First-principles data

compound & space group & system & measured & functional & volume per atom [Å^3/atom] \\
\hline
C$_{7}$H$_{6}$ClNO$_{4}$S & P$\bar{1}$, no. 2 & ε_[001] = -1.5%, uniaxial & unstrained C7H6ClNO4S (P-1): volume 11.39 Å³/atom (298 K, diffraction) & PET-OMat-S+D3(BJ) (machine-learned potential) & 10.8 \\
C$_{7}$H$_{4}$N$_{4}$S & P2$_{1}$/c, no. 14 & - & - & r²SCAN+rVV10 & 11.3 \\